{"formula": "GaLa3", "sg": "I4/mmm", "xc": "DFT (PBEsol)", "lowest optical phonon at the zone centre (negative if imaginary) [cm⁻¹]": 45.20}
{"formula": "Co2Mo", "sg": "Immm", "xc": "PET-OMat-S (machine-learned potential)", "lowest optical phonon at the zone centre (negative if imaginary) [cm⁻¹]": 135.9}
{"formula": "ordered GeS0.5Te0.5", "sg": "Pmn2_1", "xc": "DFT-LDA", "lowest optical phonon at the zone centre (negative if imaginary) [cm⁻¹]": 35.42}
{"formula": "Ti2WNi", "sg": "P4/mmm", "xc": "DFT (PBEsol)", "lowest optical phonon at the zone centre (negative if imaginary) [cm⁻¹]": 149.3}
{"formula": "AlCuMg2Se4", "sg": "I-42m", "case": "biaxially strained by +1.5% in the (100) plane", "xc": "hybrid DFT (HSE06)", "lowest optical phonon at the zone centre (negative if imaginary) [cm⁻¹]": 67.92}
{"formula": "Ti2RhPtZn2", "sg": "P-6m2", "xc": "PET-OMat-S (machine-learned potential)", "lowest optical phonon at the zone centre (negative if imaginary) [cm⁻¹]": 14.12}
{"formula": "ScSbSe", "sg": "P4/nmm", "case": "uniaxially strained by +4.5% along [001], zero transverse strain", "xc": "MACE-MPA-0 (machine-learned potential)", "lowest optical phonon at the zone centre (negative if imaginary) [cm⁻¹]": 51.86}
{"formula": "Sr2PbO4-type SnCd2O4", "case": "sheared by +3.6% between the [001] and [010] axes", "xc": "PBEsol+D3", "lowest optical phonon at the zone centre (negative if imaginary) [cm⁻¹]": 73.95}
{"formula": "ordered Ta0.5Nb0.5N", "sg": "Imm2", "case": "biaxially strained by -1% in the (001) plane", "xc": "DFT (PBEsol)", "lowest optical phonon at the zone centre (negative if imaginary) [cm⁻¹]": 198.6}
{"formula": "Ni2CaSi", "sg": "R-3m", "xc": "DFT (PBEsol)", "lowest optical phonon at the zone centre (negative if imaginary) [cm⁻¹]": 114.6, "resistivity from phonons at 300 K (in the basal plane) [μΩ cm]": 6.708, "resistivity from phonons at 300 K (along c) [μΩ cm]": 55.70, "electron-phonon coupling constant λ": 0.320, "electrons' mean free path at 300 K [nm]": 10.45}
{"formula": "BiZn2Ba2SbF2", "sg": "P4mm", "xc": "vdW-DF-cx", "remark": "doubtful", "lowest optical phonon at the zone centre (negative if imaginary) [cm⁻¹]": 39.83}
{"formula": "L12 ZrAl3", "sg": "Pm-3m", "case": "on the lattice of ZrPt3", "xc": "hybrid DFT (HSE06)", "lowest optical phonon at the zone centre (negative if imaginary) [cm⁻¹]": 239.3}
{"formula": "Sr2AuSb", "sg": "P4/mmm", "xc": "DFT (PBEsol)", "lowest optical phonon at the zone centre (negative if imaginary) [cm⁻¹]": 32.58}
{"formula": "ordered Hf0.5Zr1.5Hg", "sg": "P4mm", "xc": "DFT (PBEsol)", "lowest optical phonon at the zone centre (negative if imaginary) [cm⁻¹]": 59.08}
{"formula": "rock-salt ZrC", "sg": "Fm-3m", "case": "+3% (110) biaxial strain, out-of-plane dimension fixed", "xc": "PET-OMAD-S (machine-learned potential)", "lowest optical phonon at the zone centre (negative if imaginary) [cm⁻¹]": 318.6}
{"formula": "CdI2-type HfSe2", "case": "+0.5% strain applied along the [0001] axis", "xc": "r2SCAN+D3(BJ)", "lowest optical phonon at the zone centre (negative if imaginary) [cm⁻¹]": 105.9, "mean lattice thermal conductivity at 300 K [W/(m K)]": 9.229, "lattice thermal conductivity across the c axis at 300 K [W/(m K)]": 12.78, "lattice thermal conductivity along the c axis at 300 K [W/(m K)]": 2.124, "mean lattice thermal conductivity at 300 K with a single isotope of each element [W/(m K)]": 9.325}
{"formula": "Ag2BeGeTe3Se", "sg": "P1", "case": "biaxially strained by +3% in the (001) plane", "xc": "PET-OMAD-S (machine-learned potential)", "lowest optical phonon at the zone centre (negative if imaginary) [cm⁻¹]": 31.16}
{"formula": "AgNCO", "sg": "Cmcm", "case": "+2% biaxial strain in the (100) plane", "xc": "HSE06+D3", "remark": "doubtful: it relaxed to a cell whose proportions differ from the given one's by over 8%", "lowest optical phonon at the zone centre (negative if imaginary) [cm⁻¹]": 22.67}
{"formula": "Rb3SeO4H", "sg": "P-43m", "case": "at the lattice parameters of Cs3SeO4H", "xc": "DFT-LDA", "lowest optical phonon at the zone centre (negative if imaginary) [cm⁻¹]": 50.64, "mean electronic relative permittivity": 2.581, "long-wavelength refractive index (mean over directions)": 1.607, "birefringence (extraordinary less ordinary index)": 0.000}
{"formula": "Sr2TeBr2", "sg": "R-3m", "case": "uniaxially strained by +2.25% along [0001], zero transverse strain", "xc": "HSE06+D3", "lowest optical phonon at the zone centre (negative if imaginary) [cm⁻¹]": 51.63}
{"formula": "MoV2N", "sg": "P4/nmm", "xc": "PET-OMat-S (machine-learned potential)", "lowest optical phonon at the zone centre (negative if imaginary) [cm⁻¹]": 86.29}
{"formula": "Pt4Fe", "sg": "I4/m", "xc": "DFT (r2SCAN)", "lowest optical phonon at the zone centre (negative if imaginary) [cm⁻¹]": 92.72}
{"formula": "Cu2Zr8InMg", "sg": "I4/mmm", "xc": "hybrid DFT (HSE06)", "lowest optical phonon at the zone centre (negative if imaginary) [cm⁻¹]": 73.83}
{"formula": "pseudowollastonite-type SrSiO3", "case": "+3.6% (001) biaxial strain, out-of-plane dimension fixed", "xc": "DFT (r2SCAN)", "lowest optical phonon at the zone centre (negative if imaginary) [cm⁻¹]": 77.59, "mean electronic relative permittivity": 2.569, "long-wavelength refractive index (mean over directions)": 1.603, "experiment": "unstrained SrSiO3 (C2/c): refractive index 1.596 (at 656 nm, least principal value, immersion method)"}
{"formula": "Zn4SeSPo2", "sg": "I-4", "case": "+3% uniaxial strain along [110], other dimensions held", "xc": "DFT (r2SCAN)", "lowest optical phonon at the zone centre (negative if imaginary) [cm⁻¹]": 53.65}
{"formula": "wurtzite ZnTe", "sg": "P6_3mc", "xc": "DFT (r2SCAN)", "lowest optical phonon at the zone centre (negative if imaginary) [cm⁻¹]": 42.69}
{"formula": "AgBiOSe", "sg": "P4/nmm", "case": "-3% biaxial strain in the (110) plane", "xc": "SevenNet-l3i5+D3(BJ) (machine-learned potential)", "lowest optical phonon at the zone centre (negative if imaginary) [cm⁻¹]": 35.77}
{"formula": "CrB-type ScSi", "sg": "Cmcm", "case": "-1% uniaxial strain along [010]", "xc": "DFT-LDA", "lowest optical phonon at the zone centre (negative if imaginary) [cm⁻¹]": 193.0}
{"formula": "Co2ZrP2", "sg": "P-3m1", "xc": "DFT (PBEsol)", "lowest optical phonon at the zone centre (negative if imaginary) [cm⁻¹]": 174.4, "resistivity from phonons at 300 K (in the basal plane) [μΩ cm]": 37.93, "resistivity from phonons at 300 K (along c) [μΩ cm]": 30.36, "electron-phonon coupling constant λ": 0.533, "electrons' mean free path at 300 K [nm]": 3.279}
{"formula": "CuAuSrGe2", "sg": "I-4m2", "case": "biaxially strained by +1.5% in the (001) plane", "xc": "hybrid DFT (HSE06)", "lowest optical phonon at the zone centre (negative if imaginary) [cm⁻¹]": 34.81}
{"formula": "L10 VIr", "sg": "P4/mmm", "case": "-0.5% biaxial strain in the (100) plane", "xc": "hybrid DFT (HSE06)", "lowest optical phonon at the zone centre (negative if imaginary) [cm⁻¹]": 178.5}
{"formula": "HfSnSe4", "sg": "C2/m", "case": "on the lattice of HfSnS4", "xc": "rVV10", "lowest optical phonon at the zone centre (negative if imaginary) [cm⁻¹]": 34.35}